Computed values

1. Sc2Nb4Al3C3 (C2/c): DFT-r2SCAN Drude plasma energy ħΩ_p 2.31 eV, RMS Fermi velocity 2.36 ×10⁵ m/s, resistivity–mean free path product (ρλ) 23.9 ×10⁻¹⁶ Ω m², ω_p,min 2.06 eV, plasma frequency along the direction where it is highest 2.56 eV, product of resistivity and electron mean free path along the most favourable axis 20.0 ×10⁻¹⁶ Ω m²
2. TiPd4Zn5 (P4/mmm): DFT-r2SCAN Drude plasma energy ħΩ_p 4.33 eV, RMS Fermi velocity 5.04 ×10⁵ m/s, resistivity–mean free path product (ρλ) 14.0 ×10⁻¹⁶ Ω m², ω_p,min 2.17 eV, plasma frequency along the direction where it is highest 5.08 eV, product of resistivity and electron mean free path along the most favourable axis 10.3 ×10⁻¹⁶ Ω m²
3. Fe₅Ir₄ (I4/mmm): DFT-r2SCAN Drude plasma energy ħΩ_p 2.45 eV, RMS Fermi velocity 1.96 ×10⁵ m/s, resistivity–mean free path product (ρλ) 18.1 ×10⁻¹⁶ Ω m², ω_p,min 2.38 eV, plasma frequency along the direction where it is highest 2.58 eV, product of resistivity and electron mean free path along the most favourable axis 16.6 ×10⁻¹⁶ Ω m²
4. MgVPt2 (P4/mmm): DFT-r2SCAN Drude plasma energy ħΩ_p 3.58 eV, RMS Fermi velocity 4.23 ×10⁵ m/s, resistivity–mean free path product (ρλ) 18.0 ×10⁻¹⁶ Ω m², ω_p,min 3.44 eV, plasma frequency along the direction where it is highest 3.65 eV, product of resistivity and electron mean free path along the most favourable axis 17.4 ×10⁻¹⁶ Ω m²
5. GaZr₃N₂ (P6₃/mmc): DFT-r2SCAN Drude plasma energy ħΩ_p 2.95 eV, RMS Fermi velocity 3.23 ×10⁵ m/s, resistivity–mean free path product (ρλ) 19.7 ×10⁻¹⁶ Ω m², ω_p,min 2.82 eV, plasma frequency along the direction where it is highest 3.02 eV, product of resistivity and electron mean free path along the most favourable axis 18.5 ×10⁻¹⁶ Ω m²
6. Ti₅B₂Bi (I4/mcm): DFT-r2SCAN Drude plasma energy ħΩ_p 2.22 eV, RMS Fermi velocity 1.80 ×10⁵ m/s, resistivity–mean free path product (ρλ) 20.9 ×10⁻¹⁶ Ω m², ω_p,min 2.02 eV, plasma frequency along the direction where it is highest 2.32 eV, product of resistivity and electron mean free path along the most favourable axis 19.7 ×10⁻¹⁶ Ω m²
7. HfNb2Se6 (C2/m): r2SCAN+rVV10 Drude plasma energy ħΩ_p 2.33 eV, RMS Fermi velocity 4.13 ×10⁵ m/s, resistivity–mean free path product (ρλ) 39.0 ×10⁻¹⁶ Ω m², ω_p,min 0.86 eV, plasma frequency along the direction where it is highest 3.13 eV, product of resistivity and electron mean free path along the most favourable axis 23.8 ×10⁻¹⁶ Ω m²
8. CaPt₂Al (P6₃/mmc): DFT-r2SCAN Drude plasma energy ħΩ_p 5.43 eV, RMS Fermi velocity 7.97 ×10⁵ m/s, resistivity–mean free path product (ρλ) 13.9 ×10⁻¹⁶ Ω m², ω_p,min 4.68 eV, plasma frequency along the direction where it is highest 5.76 eV, product of resistivity and electron mean free path along the most favourable axis 12.7 ×10⁻¹⁶ Ω m²
9. Ta₂ZnAl (Amm2): DFT-r2SCAN Drude plasma energy ħΩ_p 3.88 eV, RMS Fermi velocity 4.39 ×10⁵ m/s, resistivity–mean free path product (ρλ) 16.3 ×10⁻¹⁶ Ω m², ω_p,min 2.42 eV, plasma frequency along the direction where it is highest 5.05 eV, product of resistivity and electron mean free path along the most favourable axis 10.4 ×10⁻¹⁶ Ω m²
10. D8m V₅Si₃: DFT-r2SCAN Drude plasma energy ħΩ_p 3.11 eV, RMS Fermi velocity 3.03 ×10⁵ m/s, resistivity–mean free path product (ρλ) 16.0 ×10⁻¹⁶ Ω m², ω_p,min 2.99 eV, plasma frequency along the direction where it is highest 3.17 eV, product of resistivity and electron mean free path along the most favourable axis 15.6 ×10⁻¹⁶ Ω m²; vs experimental value: plasma energy 2.9 eV (Drude fit to optical constants)
11. Ag5Al4 (I4/mmm): DFT-r2SCAN Drude plasma energy ħΩ_p 5.83 eV, RMS Fermi velocity 7.79 ×10⁵ m/s, resistivity–mean free path product (ρλ) 13.1 ×10⁻¹⁶ Ω m², ω_p,min 4.95 eV, plasma frequency along the direction where it is highest 7.28 eV, product of resistivity and electron mean free path along the most favourable axis 9.37 ×10⁻¹⁶ Ω m²
12. ScRhCuSi2 (I-4m2): DFT-r2SCAN Drude plasma energy ħΩ_p 4.89 eV, RMS Fermi velocity 4.76 ×10⁵ m/s, resistivity–mean free path product (ρλ) 10.6 ×10⁻¹⁶ Ω m², ω_p,min 4.17 eV, plasma frequency along the direction where it is highest 6.07 eV, product of resistivity and electron mean free path along the most favourable axis 7.16 ×10⁻¹⁶ Ω m²
13. HfTiZnAl (P4mm): DFT-r2SCAN Drude plasma energy ħΩ_p 3.78 eV, RMS Fermi velocity 4.02 ×10⁵ m/s, resistivity–mean free path product (ρλ) 14.5 ×10⁻¹⁶ Ω m², ω_p,min 2.71 eV, plasma frequency along the direction where it is highest 4.22 eV, product of resistivity and electron mean free path along the most favourable axis 12.1 ×10⁻¹⁶ Ω m²
14. Pt₄CuZn₈ (Pmm2): DFT-r2SCAN Drude plasma energy ħΩ_p 5.60 eV, RMS Fermi velocity 8.66 ×10⁵ m/s, resistivity–mean free path product (ρλ) 14.3 ×10⁻¹⁶ Ω m², ω_p,min 4.46 eV, plasma frequency along the direction where it is highest 6.85 eV, product of resistivity and electron mean free path along the most favourable axis 9.93 ×10⁻¹⁶ Ω m²
15. CaZrPt (P4/nmm): DFT-r2SCAN Drude plasma energy ħΩ_p 3.69 eV, RMS Fermi velocity 4.32 ×10⁵ m/s, resistivity–mean free path product (ρλ) 16.7 ×10⁻¹⁶ Ω m², ω_p,min 1.99 eV, plasma frequency along the direction where it is highest 4.30 eV, product of resistivity and electron mean free path along the most favourable axis 12.4 ×10⁻¹⁶ Ω m²
16. Zr₂SnSiTe₂ (P-4m2): DFT-r2SCAN Drude plasma energy ħΩ_p 1.94 eV, RMS Fermi velocity 4.78 ×10⁵ m/s, resistivity–mean free path product (ρλ) 67.6 ×10⁻¹⁶ Ω m², ω_p,min 1.03 eV, plasma frequency along the direction where it is highest 2.26 eV, product of resistivity and electron mean free path along the most favourable axis 51.6 ×10⁻¹⁶ Ω m²